First-principles data

ordered Si0.5Ge0.5 in P-3m1, #164, +0.75% (0001) biaxial strain | BEEF-vdW | volume: 22.4 Å³ per atom
YAuO2 in R-3m | SCAN+rVV10 | volume: 16.3 Å³ per atom
Nb3GaO9 in Pmc21, #26 | r²SCAN | volume: 12.1 Å³ per atom
ZrP2O6H2 in P-3m1, #164 | SevenNet-0+D3(BJ) (machine-learned potential) | volume: 12.8 Å³ per atom [experimental value: volume = 12.89 Å³/atom (diffraction)]
GaCd3Sr4 in Pmm2, #25 | GGA-PBEsol | volume: 32.7 Å³ per atom
Zn2Ag3CuSi2Te8 in C2, #5 | SevenNet-l3i5 (machine-learned potential) | volume: 29.8 Å³ per atom
spinel Cr2CuSe4 | r²SCAN | volume: 19.9 Å³ per atom [experimental value: volume = 19.72 Å³/atom (293 K, diffraction)]
HgAu2SiTe4 in I-42m, #121 | r2SCAN+D4 | volume: 30.5 Å³ per atom